* orthorhombic perovskite strontium metaplumbate: DFT (r2SCAN) magnetization M 0.0 μB/atom
* Ca₂CdSeO₆ [R3], at the lattice parameters of Ca₂CdTeO₆: DFT (r2SCAN) frequency of the lowest Γ-point optical mode (negative values denote imaginary frequencies) 103.3 cm^-1, one-third of the trace of the high-frequency dielectric tensor 4.219, static refractive index n(0) averaged over directions 2.054
* TiTa₂Ir [P4₂/mmc]: DFT (r2SCAN) density 15.12 g cm⁻³, nearest-neighbor distance averaged over all atoms 2.617 Å, unit-cell parameter a 5.114 Å, lattice constant c 5.054 Å, ⟨dNN⟩ (Ta site, 14-fold coordination) 2.959 Å
* SrLu₂S₄ [Pnma]: r²SCAN shifted to the HSE06 gap computed energy difference ΔE (absorption onset minus band gap) 0.89 eV, lowest photon energy with direct absorption coefficient α_dir ≥ 10 μm⁻¹ 4.19 eV, 589 nm absorption coefficient due to k-conserving transitions 0.00 per μm, ideal solar cell efficiency η (thickness L = 0.5 μm, direct absorption) 1.4 %
* C17H14AgClN2O5 [P21/m]: r²SCAN+rVV10 V/N 11 Å^3/atom
* NaAlBiSb3 [Pnma], temperature: 300: r²SCAN+rVV10 maximum directional lattice thermal conductivity at room temperature from the Boltzmann transport equation with r2SCAN 1.51 W/(m·K), r2SCAN-BTE orientationally averaged lattice thermal conductivity at room temperature in the isotopically pure limit 0.82 W/(m·K), 4ph scattering rate Γ_4ph normalised by the total rate for heat-carrying modes at room temperature (BTE with r2SCAN force constants) 20.4 %, phonon mean free path at which the normalized cumulative κL reaches 0.5 (BTE with r2SCAN, T = 300 K) 9.8 nm, r2SCAN phonon thermal conductivity in the a direction at room temperature from Boltzmann transport theory 0.46 W/(m·K), b-axis lattice thermal conductivity at room temperature from the Boltzmann transport equation with r2SCAN 1.51 W/(m·K)
* Fe₃Sb(PO₄)₆ [R3]: r²SCAN+U logarithmic volume derivative of the magnetic moment 0.44, B 41.4 GPa
* VWFe₂ [P4/mmm]: r²SCAN with spin–orbit coupling MAE per unit volume 0.95 MJ/m³, magnetocrystalline anisotropy (MCA) 0.10 meV per magnetic atom, μ₀H_K 3.4 T, magnetic hardness parameter κ 1.55, theoretical maximum energy product 99 kJ/m³, spin-only magnetisation 0.70 T
* C₁₄H₁₃NO₄S [P2₁]: r²SCAN+rVV10 magnitude of e²qQ/h at the S site 5.53 MHz, highest S NQR frequency 2.85 MHz
* rock-salt TiC [Fm-3m]: DFT (LDA) bulk modulus B0 283 GPa [experimental value: bulk modulus = 242.2 GPa (NaCl structure, from elastic constants)]
* CuPtF₆ [Cc]: DFT (r2SCAN) avg. on-site spring constant k of Cu 201 N/m, avg. on-site spring constant k of Pt 797 N/m, avg. on-site spring constant k of F 158 N/m
* In₂PAs [Cm], Si replacing In (site 1 of 8), 1 out of 16: BLYP (remark: doubtful: it includes the strain energy of another functional's geometry) substitution energy E_sub 1.0 eV
* Zn₄Se₃S [P-43m], n-type carriers: HSE06 with spin–orbit coupling peak thermoelectric power factor per relaxation time at room temperature 1.6 ×10¹⁰ W/(m K² s), peak thermoelectric power factor per relaxation time at 600 K 4.3 ×10¹⁰ W/(m K² s), peak thermoelectric power factor per relaxation time at 900 K 7.7 ×10¹⁰ W/(m K² s)
* CaCu₂O₄ [I4₁/a]: DFT (r2SCAN) EFG Vzz (Ca) -0.069 ×10²¹ V/m², ηQ(Ca) 0.00, magnitude of e²qQ/h at the Ca site 0.068 MHz, highest Ca NQR frequency 0.015 MHz, EFG Vzz (Cu) -10.9 ×10²¹ V/m², ηQ(Cu) 0.20
* Y₃ScZn₂ [P4/mmm]: DFT (r2SCAN) Drude plasma frequency 3.12 eV, Fermi-surface rms average of vF 3.37 ×10⁵ m/s, product of resistivity and mean free path 19.1 ×10⁻¹⁶ Ω m², minimum plasma frequency 2.26 eV, maximum plasma frequency 3.47 eV, ρ0λ along the best axis 16.1 ×10⁻¹⁶ Ω m²
* YSiO [R-3m]: r²SCAN with spin–orbit coupling magnitude of the valence-band spin splitting 0.00 meV, linear-in-k valence-band spin-splitting parameter 0.00 eV Å, conduction band spin-splitting energy 0.00 meV, coefficient α of the linear-in-k spin splitting in the conduction band 0.00 eV Å
* lead uranate [Pbcm], F replacing O, 8e site (0.3, 0.09, 0.58): r²SCAN with HSE06 band edges (+1/0) CTL above the VBM 1.63 eV, (+1/0) CTL below the CBM 1.51 eV
* Ag₃Sb₂F₁₈ [P2₁/c]: r²SCAN+rVV10 electron effective mass 16.00 m_e
* HfRhAu₂ [Cmcm]: DFT (r2SCAN) unscreened intraband plasma energy 3.61 eV, minimum unscreened plasma energy over polarizations 3.21 eV, position of the lowest plasmon resonance 11.91 eV, absorptance averaged over the solar spectrum in the opaque limit 45 %, daylight transmission at 10 nm thickness 15 %, width of the hyperbolic frequency range 0.00 eV
* Nb₃C₂ [R-3c]: DFT (r2SCAN) PDOS(EF) of niobium 4d orbitals per eV per atom of Nb 0.76, PDOS(EF) of carbon 2p orbitals per eV per atom of C 0.18
* Ba₂AgRhO₆ [I4/m]: DFT (r2SCAN) Bader volume averaged over Ag sites 13.9 Å3, Bader volume averaged over Ba sites 22.0 Å3, Bader volume averaged over Rh sites 9.7 Å3, Bader volume averaged over O sites 12.4 Å3
* vacancy-ordered double perovskite Rb2PtCl6 [Fm-3m]: DFT (r2SCAN) (remark: without LO-TO splitting) maximum zone-center phonon frequency (no LO-TO splitting) 338 cm^-1
* Mg₄ZrN₄ [P-1]: DFT (r2SCAN) G 57 GPa, modulus of elasticity in tension 146 GPa
* Ge₅Se₅S [Cm]: SOGGA V/N 21 Å^3/atom
* TbNi₂B₂C [I4/mmm], (114) face, nonmagnetic calculation: DFT (r2SCAN) surface energy per unit area 2.0 J/m^2
* C₁₇H₁₅BrN₂O₂ [P-1]: r²SCAN+rVV10 distance to the convex hull 244 meV/atom, cohesive energy (E_coh) 5.04 eV/atom, density 1.61 g cm⁻³
* Sr₂Fe₂BiAsN [Cm], SL with (m, n) = (1, 1): hybrid DFT (HSE06) (remark: not the ground state; doubtful: the cells may be in different spin or electronic states, so their differences needn't come from the stated change) density of electronic states g(E) within roughly 0.4 eV on either side of the Fermi level 0.444 states/eV per atom
* LaAcCrN₄ [P2₁/m]: DFT (r2SCAN) electron effective mass 1.60 m_e
* Lu [P63/mmc]: RPBE C33 85.4 GPa, C44 26.9 GPa, C66 28.3 GPa [experimental value: C33 = 80.86 GPa (single crystal, ultrasonic), C44 = 26.79 GPa (single crystal, ultrasonic), C66 = 28.5 GPa (hcp, single crystal, 147.4 K)]
* NaSr2Nb3O10 [P4/mmm]: SevenNet-l3i5 (machine-learned potential) frequency of the lowest Γ-point optical mode (negative values denote imaginary frequencies) -110.2 cm^-1
* Hf₄FeCo₂ [R-3m]: DFT (r2SCAN) Bader partial charge averaged over Hf sites 1.24 e, Bader partial charge averaged over Fe sites -1.23 e, Bader partial charge averaged over Co sites -1.86 e
* yttrium metaborate [Ibam]: DFT (r2SCAN) electron–LO-phonon coupling constant αe 2.99, Eb (electron polaron) 244 meV, electron polaron effective mass 2.0 m_e, αh 5.02, binding energy E_pol of a hole polaron 421 meV, average LO phonon energy 79 meV